DFT results

HgZn4SSe4 (space group R3m)
functional: CAM-B3LYP
wavenumber of the lowest-lying optical phonon at the Brillouin zone centre (negative if imaginary): 28.67 cm-1

HfZrSnS6 (space group Cm), +2% biaxial strain in the (001) plane, other dimensions held
functional: r²SCAN+D3(BJ)
wavenumber of the lowest-lying optical phonon at the Brillouin zone centre (negative if imaginary): 50.22 cm-1

CuGa3As2Te2 (space group P-4m2), +0.5% biaxial strain in the (110) plane
functional: PET-OMat-S+D3(BJ) (machine-learned potential)
wavenumber of the lowest-lying optical phonon at the Brillouin zone centre (negative if imaginary): 48.65 cm-1

AgHg2AlTe4 (space group I-42m)
functional: r²SCAN
wavenumber of the lowest-lying optical phonon at the Brillouin zone centre (negative if imaginary): 23.28 cm-1

HfCoNiSi3 (space group R3m)
functional: GGA-PBEsol
wavenumber of the lowest-lying optical phonon at the Brillouin zone centre (negative if imaginary): 112.4 cm-1

Cu3AsS4 (space group I-42m), +3% uniaxial strain along [100]
functional: r²SCAN
wavenumber of the lowest-lying optical phonon at the Brillouin zone centre (negative if imaginary): 71.40 cm-1

Ra2MgF6 (space group I4/mmm)
functional: PET-MAD-S 1.6 (machine-learned potential)
wavenumber of the lowest-lying optical phonon at the Brillouin zone centre (negative if imaginary): 54.97 cm-1

YAgSe2 (space group P2/m)
functional: r²SCAN
wavenumber of the lowest-lying optical phonon at the Brillouin zone centre (negative if imaginary): 48.13 cm-1
average lattice thermal conductivity at 300 K: 0.729 W/(m K)
lattice thermal conductivity (κ_xx + κ_yy + κ_zz)/3 at 300 K with one isotope per element: 0.731 W/(m K)

RbCd4P2As (space group R-3m), under biaxial strain of +1.5% in the (0001) plane
functional: PBEsol+D3(BJ)
wavenumber of the lowest-lying optical phonon at the Brillouin zone centre (negative if imaginary): 33.47 cm-1

RbYIn2I6 (space group R3)
functional: GGA-PBEsol
wavenumber of the lowest-lying optical phonon at the Brillouin zone centre (negative if imaginary): 24.31 cm-1
ε_∞ (isotropic average): 4.752
n_avg (long-wavelength limit, mean over directions): 2.180

HfRh2Ni (space group P4/mmm)
functional: r²SCAN
wavenumber of the lowest-lying optical phonon at the Brillouin zone centre (negative if imaginary): 135.0 cm-1

FeAuF6 (space group R-3), under biaxial strain of -1.6% in the (10-10) plane
functional: GGA-PBEsol
wavenumber of the lowest-lying optical phonon at the Brillouin zone centre (negative if imaginary): 76.78 cm-1

wurtzite MgSe (space group P6_3mc), under biaxial strain of -1.5% in the (10-10) plane
functional: BLYP
wavenumber of the lowest-lying optical phonon at the Brillouin zone centre (negative if imaginary): 63.55 cm-1

Na4OBrI (space group I4mm)
functional: MACE-MPA-0 (machine-learned potential)
wavenumber of the lowest-lying optical phonon at the Brillouin zone centre (negative if imaginary): 54.87 cm-1

SrCaBr2 (space group R-3m), uniaxial strain ∥ [1-100]: +1.5%
functional: r²SCAN
wavenumber of the lowest-lying optical phonon at the Brillouin zone centre (negative if imaginary): 40.46 cm-1

Pb3Sn2Se2Te3 (space group R3m)
functional: GGA-PBEsol
wavenumber of the lowest-lying optical phonon at the Brillouin zone centre (negative if imaginary): 34.14 cm-1
average lattice thermal conductivity at 300 K: 1.147 W/(m K)
κ_ph(300 K) perpendicular to the c axis: 1.157 W/(m K)
lattice thermal conductivity κ_L along c at 300 K: 1.126 W/(m K)
lattice thermal conductivity (κ_xx + κ_yy + κ_zz)/3 at 300 K with one isotope per element: 1.149 W/(m K)
observed: Pb0.6Sn0.4Te0.6Se0.4 (alloy, Fm-3m): thermal conductivity = 0.46 W/(m K) (295 K, less the electrons' part)